Calculated properties

r2SCAN meta-GGA gives (NH₄)₂Ge₇O₁₅ in C2/c, No. 15 a calculated minimum direct band gap of 3.68 eV.
r2SCAN meta-GGA gives MgFe2 in P63/mmc a net spin moment of 1.65 μ_B/atom.
r2SCAN meta-GGA predicts that V₆W₅Ru in Immm, No. 71 has an average Bader volume of V of 10.0 Å3, an average Bader volume of W of 18.5 Å3 and an average Bader volume of Ru of 18.6 Å3.
r2SCAN+U+rVV10 predicts that the (0001) facet of MgNi₄O₈ in R3̄m, No. 166 (remark: about 1.9 eV more on a face of like energy; a learned potential puts a cut that couldn't be used 0.11 J/m² lower) has a surface EA (semi-local DFT) of 3.73 eV and a surface ionization energy (IE) calculated with a semilocal XC functional of 4.48 eV.
r2SCAN meta-GGA gives La₂RhIn₈ in P4/mmm, No. 123 a u_rms,∥c(La, 298 K) of 0.079 Å, a 298 K rms displacement ⟨u_⊥c²⟩^(1/2) of lanthanum atoms of 0.077 Å, a u_rms,∥c(Rh, 298 K) of 0.088 Å, a 298 K rms displacement ⟨u_⊥c²⟩^(1/2) of rhodium atoms of 0.079 Å, a u_rms,∥c(In, 298 K) of 0.104 Å and a 298 K rms displacement ⟨u_⊥c²⟩^(1/2) of indium atoms of 0.108 Å.
r2SCAN meta-GGA predicts that Ti₂Ni₃Be in P6₃/mmc, No. 194 has a mean formation energy of a set of vacancies of 1.72 eV.
HSE06 hybrid DFT predicts that Mg₂ZnHg₃Se₃Te₃ in Cm, No. 8 has a lowest optical-branch frequency at the BZ center (negative for an imaginary mode) of 29.31 cm^-1.
r2SCAN meta-GGA gives MnCoAl₂ in I4/mmm, No. 139 a log-log slope of magnetic moment versus volume of 1.17 and a K of 138 GPa.
HSE06 hybrid DFT predicts that TiS₂ in R3̄m, No. 166 has an ion-clamped dielectric constant of 10.5, a refractive index (RI) of 3.24, a birefringence of 1.482, a sub-bandgap reflectance of 0.279 and an electronic polarizability volume of 11.5 Å³ per formula unit. In the lab, TiS2 (P-3m1) shows an electronic permittivity of 13.7 (in the basal plane, infrared reflectivity) and a refractive index of 3.79 (at 589 nm, only one index listed).
r2SCAN+rVV10 predicts that amorphous Hf₀.₅₁Sr₀.₃Zr₀.₁₉O₁.₇ (remark: a learned potential made the glass) has a glass-limit thermal conductivity at room temperature from Cahill's formula of 0.79 W/m-K, a Cahill–Pohl κ_min in the high-temperature limit of 0.86 W/m-K, a longitudinal sound velocity of 4.48 km/s and a shear-wave velocity VS of 2.28 km/s.
r2SCAN meta-GGA predicts that Pd₃Ag₂ in R3̄m, No. 166 has a stiffness matrix element C11 of 234 GPa, a stiffness matrix element C12 of 113 GPa, a stiffness matrix element C13 of 98.8 GPa, a stiffness matrix element C33 of 241 GPa, a stiffness matrix element C44 of 38.4 GPa and a stiffness matrix element C14 of -19.5 GPa.
Boltzmann equation in PET-MAD, on a structure that the potential relaxed and DFT didn't gives GaSe in P63mc (temperature: 300, grain: 20) a relative coherence contribution to the lattice thermal conductivity at room temperature (BTE, machine-learned potential) of 0.00 %, a 4-phonon scattering normalised by total scattering for heat-transporting modes at room temperature (phonon Boltzmann equation, MLFF) of 8.0 %, a Λ50 at room temperature (phonon BTE, MLIP) of 169.5 nm, a MLIP lattice thermal conductivity in the a direction at room temperature from the phonon BTE of 30.16 W/m-K, a MLIP-based phonon thermal conductivity in the b direction at room temperature from Boltzmann transport theory of 30.16 W/m-K and a lattice contribution to the c-axis thermal conductivity at room temperature from Boltzmann transport theory with a machine learning potential (MLP) of 1.28 W/m-K. Experiment gives GaSe (P-6m2) a thermal conductivity of 16.2 W/(m K) (single crystal, in the basal plane, 300 K, read from curves of Guseinov & Rasulov 1966) and a thermal conductivity of 2 W/(m K) (single crystal, along c, 300 K, read from curves of Guseinov & Rasulov 1966).
HSE06 hybrid DFT gives Cr_Na in RbNa₂BO₃ in Pmmn, No. 59 a (+/2+) thermodynamic transition level above the valence band edge of 1.30 eV, a (+/2+) thermodynamic transition level below the conduction band edge of 3.55 eV, a (0/+) thermodynamic transition level above the valence band edge of 3.94 eV and a (0/+) thermodynamic transition level below the conduction band edge of 0.92 eV.
HSE06+SOC gives conduction electrons in Ag₂PbGeS₄ in Ama2, No. 40 a Seebeck coefficient S at T = 600 K and doping concentration 1e+18 cm⁻³ of -658 uV/K, a Seebeck coefficient S at T = 600 K and doping concentration 1e+19 cm⁻³ of -460 uV/K, a Seebeck coefficient S at T = 600 K and doping concentration 1e+20 cm⁻³ of -266 uV/K and a Seebeck coefficient S at T = 600 K and doping concentration 1e+21 cm⁻³ of -94 uV/K.
r2SCAN meta-GGA gives CrAu8Zn2 in C2/m a N(EF) of 0.30 per eV per atom.
r2SCAN meta-GGA gives Fe3In in Pm-3n (on the lattice of Fe3Cd) a net spin moment of 1.97 μ_B/atom.
r2SCAN+rVV10 gives an InGaAs₂(001) [zincblende (100)]/CrN(100) stack a closest atomic contact across the interface of 1.98 Å.
HSE06 hybrid DFT gives Nb₃VC₂N₂ in Pmm2, No. 25 a density of states within about 0.2 eV of the Fermi energy of 0.394 states/eV per atom.
r2SCAN+rVV10 predicts that NaSb2Te4 in R-3m has a volume per atom of 31.7 Å3/atom.
r2SCAN meta-GGA predicts that RhPt in R3̄m, No. 166 has a net spin moment of 0.00 μ_B/atom.
r2SCAN+rVV10 with HSE06 band edges predicts that Hᵢ in CuP₁₀ in P1̄, No. 2 has a zero-phonon line for hole capture in charge state -1 of 0.96 eV, a structural relaxation energy after a defect of charge -1 captures a hole of 0.26 eV, an avg. phonon energy (h⁺ capture at q = -1) of 53 meV, a lower bound on the electron–phonon coupling strength (Huang–Rhys S) for hole capture at defect charge -1 of 4.9, a classical activation energy for non-radiative capture of a hole by the defect with charge -1 of 0.46 eV and an Eem (radiative h⁺ capture, initial charge -1) of 0.70 eV.
r2SCAN+rVV10 predicts that Y₄SiSbSe₂ in P2/m, No. 10 (remark: metallic, and in good metals electrons carry most of the heat) has a bulk modulus divided by modulus of rigidity of 1.54, a longitudinal speed of sound of 5.05 km/s, a transverse wave speed cT of 2.98 km/s, an average sound velocity of 3.30 km/s, a Debye temperature TD of 333 K and a glass limit of κ_lat of 0.70 W/m-K.
AFQMC gives CsCl-type CsI (after r2SCAN+rVV10 structural relaxation) an atomisation energy per atom of 2.89 eV/atom. Measurements on CsI (Pm-3m) find a cohesive energy of 2.68 eV per atom.
r2SCAN meta-GGA gives La₃YZr₄O₁₄ in R3̄m, No. 166 a hole effective mass in the ab plane of 1.7 m_0 and a hole effective mass along c of 2.3 m_0.